Simulation summary

DFT-r2SCAN run on FeSi₄As₄ (P1) finished: Raman shift of the strongest line = 341 cm-1, percent area of the most intense Raman band = 13, scattering efficiency of the most intense Raman band = 3400 ×10⁻⁹ per cm per sr, total Raman scattering efficiency S = 26000 ×10⁻⁹ per cm per sr, isotropic average of the electronic dielectric tensor = 16.12
DFT-r2SCAN run on α-Na₂S₂ finished: Raman shift of the strongest line = 459 cm-1, percent area of the most intense Raman band = 69, scattering efficiency of the most intense Raman band = 1300 ×10⁻⁹ per cm per sr, total Raman scattering efficiency S = 1900 ×10⁻⁹ per cm per sr, isotropic average of the electronic dielectric tensor = 3.48
DFT-r2SCAN run on BeZnS₂ (Pmn2₁) finished: Raman shift of the strongest line = 279 cm-1, percent area of the most intense Raman band = 34, scattering efficiency of the most intense Raman band = 81 ×10⁻⁹ per cm per sr, total Raman scattering efficiency S = 240 ×10⁻⁹ per cm per sr, isotropic average of the electronic dielectric tensor = 5.22
DFT-r2SCAN run on Sc₂S₃ (C2/m) finished: Raman shift of the strongest line = 291 cm-1, percent area of the most intense Raman band = 41, scattering efficiency of the most intense Raman band = 1000 ×10⁻⁹ per cm per sr, total Raman scattering efficiency S = 2400 ×10⁻⁹ per cm per sr, isotropic average of the electronic dielectric tensor = 7.14
DFT-r2SCAN run on B₃AsO₆ (C2) finished: Raman shift of the strongest line = 614 cm-1, percent area of the most intense Raman band = 25, scattering efficiency of the most intense Raman band = 77 ×10⁻⁹ per cm per sr, total Raman scattering efficiency S = 310 ×10⁻⁹ per cm per sr, isotropic average of the electronic dielectric tensor = 3.06
DFT-r2SCAN run on monoclinic WO3 (P21/c) finished: Raman shift of the strongest line = 797 cm-1, percent area of the most intense Raman band = 37, scattering efficiency of the most intense Raman band = 4500 ×10⁻⁹ per cm per sr, total Raman scattering efficiency S = 12000 ×10⁻⁹ per cm per sr, isotropic average of the electronic dielectric tensor = 5.32 [measured: electronic permittivity = 5 (300 K)]
r2SCAN+rVV10 and r2SCAN run on Ag2AsPSe4 (P1) finished: Raman shift of the strongest line = 224 cm-1, percent area of the most intense Raman band = 18, scattering efficiency of the most intense Raman band = 4300 ×10⁻⁹ per cm per sr, total Raman scattering efficiency S = 24000 ×10⁻⁹ per cm per sr, isotropic average of the electronic dielectric tensor = 8.11
DFT-r2SCAN run on Sc₂SrS₄ (Pnma) finished: Raman shift of the strongest line = 329 cm-1, percent area of the most intense Raman band = 12, scattering efficiency of the most intense Raman band = 190 ×10⁻⁹ per cm per sr, total Raman scattering efficiency S = 1500 ×10⁻⁹ per cm per sr, isotropic average of the electronic dielectric tensor = 6.46
DFT-r2SCAN run on B4C (Cm) finished: Raman shift of the strongest line = 1035 cm-1, percent area of the most intense Raman band = 25, scattering efficiency of the most intense Raman band = 570 ×10⁻⁹ per cm per sr, total Raman scattering efficiency S = 2300 ×10⁻⁹ per cm per sr, isotropic average of the electronic dielectric tensor = 6.77
DFT-r2SCAN run on ZnMgSi₂P₄ (I4̄) finished: Raman shift of the strongest line = 195 cm-1, percent area of the most intense Raman band = 38, scattering efficiency of the most intense Raman band = 520 ×10⁻⁹ per cm per sr, total Raman scattering efficiency S = 1400 ×10⁻⁹ per cm per sr, isotropic average of the electronic dielectric tensor = 8.62
r2SCAN+rVV10 and r2SCAN run on In₂ZnSe₄ (I4̄) finished: Raman shift of the strongest line = 136 cm-1, percent area of the most intense Raman band = 51, scattering efficiency of the most intense Raman band = 4300 ×10⁻⁹ per cm per sr, total Raman scattering efficiency S = 8400 ×10⁻⁹ per cm per sr, isotropic average of the electronic dielectric tensor = 6.87 [measured: In2ZnSe4 (I-4): electronic permittivity = 6.84 (film, nanostructure, transmittance and reflectance)]
DFT-r2SCAN run on ZnAl2Se3S (P1) finished: Raman shift of the strongest line = 141 cm-1, percent area of the most intense Raman band = 33, scattering efficiency of the most intense Raman band = 490 ×10⁻⁹ per cm per sr, total Raman scattering efficiency S = 1500 ×10⁻⁹ per cm per sr, isotropic average of the electronic dielectric tensor = 5.41
DFT-r2SCAN run on CaRb₂H₄ (I4/mmm) finished: Raman shift of the strongest line = 961 cm-1, percent area of the most intense Raman band = 67, scattering efficiency of the most intense Raman band = 24 ×10⁻⁹ per cm per sr, total Raman scattering efficiency S = 36 ×10⁻⁹ per cm per sr, isotropic average of the electronic dielectric tensor = 2.79
DFT-r2SCAN run on LiGe₂N₃ (Cmc2₁) finished: Raman shift of the strongest line = 374 cm-1, percent area of the most intense Raman band = 25, scattering efficiency of the most intense Raman band = 170 ×10⁻⁹ per cm per sr, total Raman scattering efficiency S = 660 ×10⁻⁹ per cm per sr, isotropic average of the electronic dielectric tensor = 4.81
DFT-r2SCAN run on gamma-TeO₂ (P2₁2₁2₁) finished: Raman shift of the strongest line = 672 cm-1, percent area of the most intense Raman band = 28, scattering efficiency of the most intense Raman band = 770 ×10⁻⁹ per cm per sr, total Raman scattering efficiency S = 2700 ×10⁻⁹ per cm per sr, isotropic average of the electronic dielectric tensor = 4.56 [measured: TeO2 (alpha, tetragonal paratellurite, P41212): electronic permittivity = 5.38 (single crystal, along c, 300 K, FT-IR reflectance)]
DFT-r2SCAN run on SrZnF4 (Cmc21) finished: Raman shift of the strongest line = 273 cm-1, percent area of the most intense Raman band = 16, scattering efficiency of the most intense Raman band = 5.2 ×10⁻⁹ per cm per sr, total Raman scattering efficiency S = 32 ×10⁻⁹ per cm per sr, isotropic average of the electronic dielectric tensor = 2.28